Computed values

rhombohedral KSr3Cu4Cl12 in R32 | r2SCAN+U+rVV10 | magnetic polarization J: 0.019 T | DOS spin polarization at EF: -100 %
monoclinic Cs2Pu3RuO12 in C2/m | DFT-r2SCAN | magnetic polarization J: 0.37 T
cubic double perovskite Sr2CrReO6 | DFT-r2SCAN | magnetic polarization J: 0.098 T | DOS spin polarization at EF: -100 %; vs experiment: Sr2CrReO6 (Fm-3m): saturation moment per atom 0.129 μB (film, magnetometry)
cubic V4Co2C in Fd-3m | DFT-r2SCAN | magnetic polarization J: 0.56 T | DOS spin polarization at EF: 0.0 %
Y2PtSn2 in C2/m | DFT-r2SCAN | magnetic polarization J: 0.027 T | DOS spin polarization at EF: 25 %
tetragonal Ta2VCo9 in P4/mmm | DFT-r2SCAN | magnetic polarization J: 0.46 T | DOS spin polarization at EF: -90 %
triclinic NiPt2Cu4 in P1 | DFT-r2SCAN | magnetic polarization J: 0.082 T | DOS spin polarization at EF: -43 %
tetragonal Sc2VNi9 in P4/mmm | DFT-r2SCAN | magnetic polarization J: 0.025 T | DOS spin polarization at EF: -47 %
orthorhombic Eu2NiPdGa4 in Amm2 | DFT-r2SCAN | magnetic polarization J: 1.05 T | DOS spin polarization at EF: 43 %
tetragonal TiTaMn2 in P4/mmm | DFT-r2SCAN | magnetic polarization J: 0.13 T | DOS spin polarization at EF: -59 %
orthorhombic V6Cr5Si in Immm | DFT-r2SCAN | magnetic polarization J: 0.071 T | DOS spin polarization at EF: -42 %
Pb2Sb2O7 in Fd-3m | DFT-r2SCAN | magnetic polarization J: 0.013 T | DOS spin polarization at EF: -89 %
cubic Rb4LiCd3F12 in Im-3m | DFT-r2SCAN | magnetic polarization J: 0.036 T | DOS spin polarization at EF: -95 %
ZnFe2O4 in P3m1 | r2SCAN+U | magnetic polarization J: 0.26 T; vs experiment: ZnFe2O4 (spinel, Fd-3m): saturation magnetisation 0.276 T (film, nanostructure, sputtered, annealed 300 C in air, nanocrystalline, cation-disordered, field in plane)
Cs2CoPd3F12 in P-1 | r2SCAN+U | magnetic polarization J: 0.19 T
Cr2S2ICl in Pmm2 | r2SCAN+rVV10 | magnetic polarization J: 0.51 T